At the r2SCAN with HSE06 band edges level, Ni_Mg in Ag2MgGeS4 in I-4 (optimal growth conditions for forming the defect) (remark: further charges may be stable) shows a formation energy with Fermi level in mid gap of 0.18 eV.
According to LDA, fcc calcium has a longitudinal speed of sound of 4.04 km/s, a transverse speed of sound of 2.00 km/s and a Debye temperature of 194 K. When it is measured, the longitudinal speed of sound is 4180 m/s (fcc (A1), 348 K), the transverse speed of sound is 2.49 km/s and the Debye temperature is 226 K (calorimetric, fitted to heat capacity curve).
According to r2SCAN+rVV10, nickel gallium sulfide in P-3m1 (temperature: 600 K) has a median free path (heat carriers) of 34 nm, a median speed (heat carriers) of 2.8 km/s and a median lifetime (heat carriers) of 11 ps.
According to PBE0@PBE, SnMg2F6 in P-62m (uniaxial [0001] strain of -1%) has a theoretical band gap of 5.79 eV.
According to GGA-PBEsol, Mg3Ag in Pm-3m has a bulk modulus of 52 GPa.
At the r²SCAN level, CaV2O6 in Pbcn shows a density of 3.89 g/cm³, an energy above competing phases of 10 meV/atom and a cohesive energy of 5.97 eV/atom.
According to r²SCAN, ZnZr4N2S in P-6m2 has a resistivity times mean free path along worst axis of 31.7 ×10⁻¹⁶ Ω m².
According to SCAN, TiAl5 in Amm2 has a theoretical band gap of 0.00 eV.
According to r²SCAN, Rh5IrPt4 in P4/mmm has a mean interband ε2 from 800 to 2500 nm of 79.
According to r²SCAN, CoNi in Pnma has an interband ε2 (0.5 eV) of 28, an interband ε2 (0.75 eV) of 36, an interband ε2 (1 eV) of 35, an interband ε2 (1.25 eV) of 41, an interband ε2 (1.5 eV) of 43 and an interband ε2 (2 eV) of 29.
According to HSE, the (001) ordered GeSe0.25S0.75 surface in Pm (S termination above Ge, Ge, S and Se, from the bulk band edges) has a surface electron affinity of 3.98 eV.
At the r2SCAN+rVV10 level, K(110) on AlP(110) (remark: this method failed a lab check: work of separation) shows a work of separation of 0.703 J/m².